Task: estimate the B1WC result for K4ZnSb2 (R-3m, No. 166).
Answer: calculated minimum direct band gap 1.715 eV

Task: estimate the vdW-DF3-opt1 result for CaSr2Sb2 (P-3m1, No. 164).
Answer: calculated minimum direct band gap 0.722 eV

In experiments on unstrained BaIn2O4 (monoclinic, P21/c), the band gap is 2.8 eV (powder, diffuse reflectance).
Task: estimate the revTPSS result for BaIn2O4 (P2_1/m, No. 11) (+0.8% (100) biaxial strain).
Answer: calculated minimum direct band gap 2.354 eV

Task: estimate the hybrid DFT (HSE06) result for ScYAlN3 (P-3m1).
Answer: calculated minimum direct band gap 2.174 eV

Q: What does DD-RSH-CAM give for 2H-silver aluminum oxide?
A: The calculated minimum direct band gap is 4.825 eV.

Task: estimate the optB86b-vdW result for RuIn3 (P4_2/mnm, No. 136) (under uniaxial strain of +2.4% in the [110] direction, other dimensions fixed) (remark: doubtful: the gap is so narrow that the bands may be crossed or inverted).
Answer: calculated minimum direct band gap 0.432 eV

Task: estimate the rVV10 result for Y2H2SeS3 (Pm) (+0.75% uniaxial strain along [010]).
Answer: calculated minimum direct band gap 2.212 eV

Task: estimate the hybrid DFT (HSE06) result for Pb2Mg6Se4Te3S (Fmm2, No. 42) (-3% (001) biaxial strain, out-of-plane dimension fixed).
Answer: calculated minimum direct band gap 1.942 eV, energy difference ΔE with respect to the unstrained lattice 14.70 meV atom⁻¹ and mean in-plane normal stress in the tension-positive convention -2.654 GPa

Q: What does hybrid DFT (HSE06) give for YCuOTe (P4/nmm)?
A: The calculated minimum direct band gap is 2.765 eV.

Q: What does sX-LDA give for Cd5SSe4 (R3m)?
A: The calculated minimum direct band gap is 1.237 eV.

Task: estimate the rSCAN result for LiBaCoH6 (F-43m).
Answer: calculated minimum direct band gap 2.256 eV

Experimentally, In0.25Ga0.75As (alloy, F-43m) has a band gap of 1.18 eV (film, strained on GaAs, optical measurement).
Task: estimate the hybrid DFT (HSE06) result for InGa3As4 (I-42m, No. 121).
Answer: calculated minimum direct band gap 0.943 eV